Simulation summary

half-Heusler PtSnTi by r²SCAN+rVV10 → calculated density 10.23 g cm⁻³, decomposition energy ΔEd (compound minus competing phases) -244 meV atom⁻¹, cohesive energy (E_coh) 5.77 eV atom⁻¹
O₆RhSrTe (P3̄1c, trigonal) by r2SCAN → K0 104 GPa
AuFe₃Pd₆ (P2₁/m, monoclinic) by r2SCAN → local magnetic moment on Au 0.04 μB
AgBr₆HgPa (P3̄1c, trigonal) by r²SCAN+rVV10 → dNN(Pa–Br) 2.72 angstrom, dNN(Ag–Br) 2.84 angstrom, dNN(Hg–Br) 3.55 angstrom
Cr₅MgSe₈ (I4̄m2, tetragonal), Mo dopant on a Cr site (MoCr) (4-fold site), substituted fraction x = 1/10 by r2SCAN → substitution energy E_sub 1.65 eV
β-brass (CuZn) (Pm3̄m, cubic) by LDA → longitudinal sound speed 4.79 km/s, transverse sound velocity vt 2.08 km/s, Debye temperature 265 K; vs lab value: Debye temperature = 288 K (from elastic constants, low-temperature elastic constants)
Ba2SrInN (P4/mmm) by r2SCAN (remark: doubtful: two programs disagree under PBEsol) → lattice parameter a 5.628 angstrom
Mn2TiSi (Fm-3m), double counting: fixed, bands: pbesol, kelvin: 600 by PBEsol+DMFT at 600 K with a fixed double counting, paramagnetic → Eg (DMFT, paramagnetic) 0.0 eV, mass renormalisation factor within DMFT 1.92, Sommerfeld coefficient γ per formula unit from DMFT 26.1 mJ/(mol K²), largest long-lived local moment along one axis in paramagnetic DMFT 0.82 μB, max. local √⟨m_z²⟩ (DMFT) 2.06 μB
C₁₁H₂₀N₂O₃ (P1, triclinic) by r²SCAN + spin-orbit coupling → spin splitting of the valence band 3 meV, magnitude of the conduction-band spin splitting 0.00 meV
Co₂Ge₃Y₃ (Cmcm, orthorhombic) by r2SCAN → modulus of rigidity 67 GPa, Young's modulus E 163 GPa
BeTe₂Zn (Pmn2₁, orthorhombic), missing Te atom (VTe), 2a (0, 0.86, 0.23) by r²SCAN+rVV10 with HSE06 band edges (remark: further charges may be stable) → charge-state transition level (2+/0) referenced to the VBM 0.63 eV, charge-state transition level (2+/0) under the CBM 1.99 eV, charge-state transition level (0/2-) referenced to the VBM 1.56 eV, charge-state transition level (0/2-) under the CBM 1.06 eV
a-Hf₀.₅₁Ba₀.₂₈Ti₀.₂₁O₁.₇₂ by r²SCAN+rVV10 (remark: a learned potential made the glass) → isochoric specific heat capacity from harmonic phonons at 500 K 0.366 J/g·K, isochoric specific heat capacity from harmonic phonons at 600 K 0.378 J/g·K
Ba₅O₂₁Tm₈Zn₄ (I4/m, tetragonal) by r2SCAN → conduction-band Fröhlich electron–phonon coupling constant 4.30, stabilisation energy of the electron polaron 277 meV, hole polaron coupling constant (Froehlich alpha) 3.61, binding energy of the hole polaron 229 meV, mean LO phonon frequency ωLO 61 meV
F₄MgNi (Cmmm, orthorhombic) by r²SCAN+U → formation energy relative to the convex hull 2 meV atom⁻¹, calculated density 4.00 g cm⁻³
vanadium oxytrifluoride (VOF₃) (Cm, monoclinic) by r²SCAN+rVV10 → mh* at 27° from [101̄] 26 m0, mh* (∥ b) 33 m0
GeIn₂Se (I4̄2d, tetragonal), N dopant on a Ge site (NGe), under the most favorable growth conditions for the defect by r²SCAN+rVV10 with HSE06 band edges (remark: further charges may be stable) → energy of formation for net charge +1 with the electron chemical potential at the VBM 1.08 eV, energy of formation for net charge 0 with the electron chemical potential at the VBM 1.56 eV